First-principles data

Hg8SeS3Te4 (C2) | r2SCAN meta-GGA | mean distance from Se to its 4 nearest neighbours: 2.688 Å | mean distance from S to its 4 nearest neighbours: 2.597 Å
TiVO4 (P21/c, No. 14), (010) face, terminated by 2 O over TiV | r2SCAN+U | surface energy: 0.9 J/m2
NaAgLiSb (P63mc, No. 186), biaxially strained by +0.5% in the (0001) plane | PET-OMat-S (machine-learned potential) | lowest optical phonon at the zone centre (negative if imaginary): 29.47 cm⁻¹
Pb3O4 (Pbam), +0.5% biaxial strain in the (001) plane | optB88-vdW | hole mass (harmonic mean over directions): 0.784 m_e
Ga4SnO8 (C2/m, No. 12), 600 K | r2SCAN meta-GGA | cubic forces at classical thermal displacements percent of harmonic: 20 | four phonon percent of heat carrying phonons scattering: 10 | tunnelling percent of conductivity: 9
ZrNbP (Pnma), (100) surface, ending in P over Nb | r2SCAN meta-GGA | outer atoms move out from slab middle (P): -0.13 Å
Nb2Pd3Se8 (Pbam, No. 55), bromine-on-selenium substitution, Wyckoff position 4h (0.07, 0.38, 0.5), at the chemical potential limit most favourable to the defect | r2SCAN with HSE06 band edges (remark: further charges may be stable) | formation energy with Fermi level at valence band top (charge +1): -0.11 eV | formation energy with Fermi level at valence band top (charge 0): 0.68 eV | formation energy with Fermi level at valence band top (charge -1): 1.86 eV
CoC4H2O4·3H2O (P-1) | HSE06 hybrid DFT | calculated least direct gap: 3.52 eV
LiNiBO3 (P-1) | r2SCAN+U shifted to the HSE06 gap | onset of direct absorption at 1 per μm: 4.79 eV | calculated onset above band gap: 0.13 eV | onset of direct absorption at 10 per μm: 5.39 eV | direct absorption at 589 nm: 0.00 per μm | efficiency of an ideal solar cell 0.5 μm thick by direct absorption: 0.0 %
benzene I (C6H6) | DFT-LDA | calculated band gap: 4.3 eV [observed: band gap = 7.6 eV (lower end of the quoted range of measured gaps)]
Ba2CuSb3 (Fmmm, No. 69) | r2SCAN+rVV10 | formation energy: -0.8 eV/atom
C14H18Cl2N6O6Pd (P-1, No. 2) | r2SCAN+rVV10 | field gradient Vzz (Cl): 18.4 ×10²¹ V/m² | field gradient's asymmetry (Cl): 0.12 | quadrupole coupling size (Cl): 36.4 MHz | highest NQR line (Cl): 18.2 MHz
ordered Cs1.5K0.5AgSb (Pm, No. 6) | r2SCAN+rVV10 | elastic constant (C11): 27.3 GPa | elastic constant (C12): 10.0 GPa | elastic constant (C13): 17.3 GPa | elastic constant (C22): 25.4 GPa | elastic constant (C23): 15.1 GPa | elastic constant (C33): 23.4 GPa
SrGeP2 (I-42d, No. 122) | r2SCAN meta-GGA | hole mass (in the ab plane): 0.59 m_e | hole mass (along c): 0.24 m_e
gamma-Ag3SI | r2SCAN meta-GGA | electronic permittivity: 7.36 | ionic permittivity: 6.92 | refractive index: 2.71 | birefringence: 0.008 | reflectance below the gap: 0.213 | electronic polarisability: 19.2 Å³ per formula unit
In2SbTe3 (P-3m1, No. 164) | rev-vdW-DF2 | density of states within about 0.4 eV of the Fermi level: 0.334 states/eV per atom
Pb2ZrTiO6 (R3m) | r2SCAN meta-GGA (remark: signs depend on the cell's orientation) | Pockels coefficient (r33): 15.9 pm/V | Pockels coefficient (r51): 12.6 pm/V | Pockels coefficient (r22): -9.15 pm/V | Pockels coefficient (r13): 5.54 pm/V
La6Mg6Pd6H (P-6, No. 174), without spin polarization | r2SCAN meta-GGA | volume: 23 Å³/atom
RbVO3 (Pbcm, No. 57), (010) face | r2SCAN meta-GGA | surface energy: 0.3 J/m2
Dy4Ni2InGe4 (C2/m, No. 12) | r2SCAN meta-GGA | states at the Fermi level per eV per atom of its element (Dy 5d): 0.35 | states at the Fermi level per eV per atom of its element (Ni 3d): 0.39 | states at the Fermi level per eV per atom of its element (In 5s): 0.013 | states at the Fermi level per eV per atom of its element (In 5p): 0.16 | states at the Fermi level per eV per atom of its element (Ge 4s): 0.012 | states at the Fermi level per eV per atom of its element (Ge 4p): 0.16
Ca2Fe2O7 (Imma, No. 74), 300 K | r2SCAN+U | lattice thermal conductivity: 3.1 W/(m K) | isotopically pure lattice thermal conductivity: 3.1 W/(m K) | lattice thermal conductivity in 100 nm grains: 2.5 W/(m K) | lattice thermal diffusivity: 1.1 mm²/s | isochoric heat capacity: 2.95 MJ/(m³ K) | heat capacity weighted anharmonic linewidth percent of frequency: 3.8
BiMn2SnO6 (P1, No. 1), Sn-119 Mossbauer data | r2SCAN meta-GGA | isomer shift against CaSnO3 or SnO2 (Sn): 0.29 mm/s | quadrupole splitting (Sn): -0.49 mm/s | field gradient Vzz (Sn): 5.59 ×10²¹ V/m² | field gradient's asymmetry (Sn): 0.59
Sr2Mg5As3N2 (I4/mmm, No. 139) | r2SCAN meta-GGA | permittivity at 633 nm (ε1): 5.1 | permittivity at 633 nm (ε2): 1.1
CoPt5 (Amm2, No. 38) | r2SCAN meta-GGA | density of states within about 0.2 eV of the Fermi level: 0.965 states/eV per atom | spin polarisation near the Fermi level: -16.97 % | largest spin moment on one atom: 2.336 μB
Na8SnSb4 (Fd-3m, No. 227) | r2SCAN+rVV10 and r2SCAN | strongest infrared line: 147 cm-1 | strongest infrared line's intensity: 1200 km/mol | total infrared intensity: 1798 km/mol | highest polar longitudinal frequency: 204 cm-1
chalcopyrite MgGeP2, lithium-on-magnesium substitution, Δμ at the growth limit of lowest defect ΔH_f | r2SCAN with HSE06 band edges (remark: further charges may be stable) | formation energy with Fermi level in mid gap: 0.72 eV
SiO2(101) [P41212] on TeO3(0001) [R-3c] | r2SCAN+rVV10 with HSE06 band edges | valence offset (film less substrate): 0.59 eV | conduction offset (film less substrate): 5.00 eV
Yb3AgO6 (P-1) | r2SCAN shifted to the HSE06 gap | refractive index at 589 nm (at 32° from a): 2.19 | refractive index at 589 nm (at 37° from c): 2.73 | refractive index at 589 nm (at 34° from b): 3.01
Mn3Pd7 (C2/m, No. 12), (10-1) face | r2SCAN meta-GGA | surface energy: 1.8 J/m2
K3BAs2 (C2/c, No. 15) | r2SCAN+rVV10 shifted to the HSE06 gap | refractive index at long wavelengths: 2.23 | electronic permittivity: 4.96 | refractive index at 589 nm: 2.53 | birefringence at long wavelengths: 0.719 | birefringence at 589 nm: 1.164 | onset of direct absorption at 1 per μm: 2.63 eV
Co6PdNi (P3m1, No. 156) | DFT (PBEsol) | volume: 11 Å³/atom
B3 AlP, sulfur-on-phosphorus substitution, Δμ at the growth limit of lowest defect ΔH_f | r2SCAN with HSE06 band edges (remark: further charges may be stable) | formation energy with Fermi level in mid gap: -0.17 eV